Computed values

Calculations on AsPd6Sr2Te in Pmmn with r2SCAN yield a Pd 4d PDOS per atom integrated over occupied states of 9.4, an occupied Pd 4d band center relative to the Fermi level of -2.94 eV, an As 4s PDOS per atom integrated over occupied states of 1.6, an occupied As 4s band center relative to the Fermi level of -12.26 eV, an As 4p PDOS per atom integrated over occupied states of 3.8 and an occupied As 4p band center relative to the Fermi level of -4.15 eV.
With r2SCAN, we obtain for Ca3RhZn in Pmmn a N_3d(EF) of Ca in states/(eV·Ca atom) of 0.37, a N_4d(EF) of Rh in states/(eV·Rh atom) of 0.25 and a N_3d(EF) of Zn in states/(eV·Zn atom) of 0.006.
With r2SCAN+U, we obtain for Zn2Al3CrO8 in R-3m a formation energy per atom of -2.80 eV/atom.
Calculations on Sb4S3Se3 in Pmc21 with LDA yield a calculated smallest valence-to-conduction band gap at the same k-point of 0.933 eV. As measured, Sb4S3Se3 (alloy, Pnma) has a band gap of 1.33 eV (nanostructure, optical absorption).
Calculations on mobile holes (h⁺) in AgPS4Zn in Pna21 with r2SCAN with spin–orbit coupling yield a thermoelectric power (TEP) at 300 K with doping of 1e+18 per cubic centimetre of 537 μV/K, a thermoelectric power (TEP) at 300 K with doping of 1e+19 per cubic centimetre of 343 μV/K, a thermoelectric power (TEP) at 300 K with doping of 1e+20 per cubic centimetre of 182 μV/K and a thermoelectric power (TEP) at 300 K with doping of 1e+21 per cubic centimetre of 75 μV/K.
Calculations on the InSb0.3125As0.6875/Al0.0625In0.9375As heterojunction on GaSb(001) with HSE06 with spin–orbit coupling yield a barrier height for holes going from the first layer to the second layer of 0.359 eV and a calculated bandgap of the second layer of 0.359 eV.
With HSE06, we obtain for F6FeNa3 in P21/c a calculated direct gap Eg^dir of 5.39 eV.
Calculations on Co4FeGa2V in R-3m with r2SCAN+DMFT at 600 K with a fixed double counting, paramagnetic yield a charge gap of the paramagnetic DMFT solution of 0.0 eV, an equal-time local moment from DMFT of 2.789 μB and a long-time μ_loc (DMFT) of 2.59 μB.
Calculations on amorphous Ge10S10Sb28Se52 with r2SCAN+rVV10 (remark: a learned potential made the glass) yield a mean Z*_Ge of 2.58 e, a mean Z*_S of -1.96 e, a mean Z*_Sb of 3.01 e and a mean Z*_Se of -1.77 e.
With r2SCAN, we obtain for AgF6MgZn in C2/c a one-dimensional r.m.s. amplitude of vibration of silver atoms at 0 K of 0.038 Å, a one-dimensional r.m.s. amplitude of vibration of magnesium atoms at 0 K of 0.052 Å, a one-dimensional r.m.s. amplitude of vibration of zinc atoms at 0 K of 0.044 Å and a one-dimensional r.m.s. amplitude of vibration of fluorine atoms at 0 K of 0.064 Å.
With r2SCAN+rVV10, we obtain for In2S2SeSi in P-1 a linear pressure coefficient of Eg of -197 meV/GPa, a calculated band gap volume deformation potential of 3.85 eV, a calculated dE_g^dir/d ln V of 3.67 eV and a bulk modulus of 19.5 GPa.
With r2SCAN, we obtain for CGaNbV in P63mc an interband contribution to ε2 at 3 eV of 19 and an interband contribution to ε2 at 5 eV of 14.
Calculations on Dy5Mo(BO3)6 in P-3 with r2SCAN yield a mass density of 6.05 g/cc.
With r2SCAN, we obtain for BeLaNPd in P4/nmm a worst-axis ρ0λ of 21.0 ×10⁻¹⁶ Ω m².
Calculations on AuRa in Cmcm with r2SCAN yield a formation energy per atom of -0.70 eV/atom.
With BLYP, we obtain for HfO3Sn in R3m a Debye temperature derived from elastic moduli of 341.3 K.
Calculations on N on O's site in La2MgPtO6 in P21/c (site 4e at 0.26 0.71 0.04) with r2SCAN with HSE06 band edges yield a PL FWHM (300 K, electron capture, initial charge 0) of 0.54 eV.
With PBEsol, we obtain for Ag2CuS4Sb in I-42m a lowest zone-center optical phonon frequency (negative if imaginary) of 46.38 1/cm.
With r2SCAN, we obtain for Au2RhTa in I-4m2 a Rh–Au nearest-neighbor distance of 2.82 Å and a Ta–Au nearest-neighbor distance of 2.82 Å.
Calculations on Ca3La3Si4 in Amm2 with r2SCAN yield a g(EF) of 0.45 per eV per atom.
With r2SCAN, we obtain for ordered Zr0.8Ti0.2N in I4/m an elastic stiffness C11 of 514 GPa, an elastic stiffness C12 of 148 GPa, an elastic stiffness C13 of 122 GPa, an elastic stiffness C33 of 559 GPa, an elastic stiffness C44 of 130 GPa and an elastic stiffness C66 of 152 GPa.
With r2SCAN+rVV10 with HSE06 band edges, we obtain for F vacancy in Te2O3F2 in P-1 (site 2i at 0.39 0.8 0.52) (remark: further charges may be stable) a no-phonon line energy for hole trapping by the defect in charge state -1 of 2.74 eV, a reorganization energy for hole capture by the q = -1 defect of 0.93 eV, an avg. phonon energy (h⁺ capture at q = -1) of 48 meV, a classical hole capture barrier (q = -1) of 0.88 eV, a vertical emission energy for radiative hole capture by the -1 state of 1.81 eV and a full width at half maximum of the emission band at 300 K for hole capture at charge -1 of 0.58 eV.
With r2SCAN+U, we obtain for orthorhombic bixbyite Mn2O3 a formation energy per atom of -2.02 eV/atom. In the lab, it shows a formation enthalpy of -958 kJ/mol (orthorhombic).
Calculations on the (100) surface of SrAuP in I-4m2 (4.3 Å film) with PBEsol yield a workfunction of 2.75 eV.
Calculations on AuCl2Cs4H in P2/m (under uniaxial strain of +1.5% in the [010] direction) with PET-MAD-S 1.6 (machine-learned potential) yield a lowest zone-center optical phonon frequency (negative if imaginary) of 24.17 1/cm.
With r2SCAN, we obtain for Sr2MgPt7P3 in I-4m2 (remark: metallic, and in good metals electrons carry most of the heat) a bulk/shear modulus ratio of 2.61, a vl of 4.32 km/s, a shear sound velocity of 2.17 km/s, an average sound speed v_avg of 2.44 km/s, a Debye characteristic temperature of 280 K and a minimal lattice thermal conductivity (k_min) of 0.72 W/(m·K).
Calculations on Ag2BaGeS3Se in P1 with r2SCAN and r2SCAN+rVV10 yield a largest ωLO among the polar modes of 407 1/cm.
With PBEsol+DMFT, we obtain for Ti3Cu4 in I4/mmm (-1.2% biaxial strain in the (001) plane) a max. long-lived d moment (PM state) of 0.379 μB, a max. d-shell μ_inst of 1.700 μB and a mass enhancement m*/m of 1.323.
With r2SCAN with spin–orbit coupling, we obtain for free carriers (electrons) in FIPb in P4/nmm a maximum power factor divided by relaxation time at 300 K with a Seebeck coefficient magnitude of at least 100 μV/K of 2.9 ×10¹⁰ W/(m K² s) and a maximum power factor divided by relaxation time at 600 K with a Seebeck coefficient magnitude of at least 100 μV/K of 8.5 ×10¹⁰ W/(m K² s).
Calculations on CaLa3Co in C2/m with r2SCAN yield an average net Bader charge per Ca atom of 0.72 e, an average net Bader charge per La atom of 0.33 e and an average net Bader charge per Co atom of -1.69 e.
Calculations on the interface between TiN(001) and TaSi2(0001) with r2SCAN+rVV10 yield a work of separation of 2.62 J m⁻², a Wad (capped at 2γ_metal) of 2.62 J m⁻² and an interface spacing of 2.34 Å.
Calculations on La2RhB10 in Pbam with r2SCAN yield a plasma frequency of 2.99 eV, a vF,rms of 4.67 ×10⁵ m/s, a figure of merit ρ0λ of 26.7 ×10⁻¹⁶ Ω m², a minimum unscreened plasma frequency of 2.69 eV, a maximum Drude plasma frequency of 3.51 eV and a ρλ product along the best axis of 20.7 ×10⁻¹⁶ Ω m².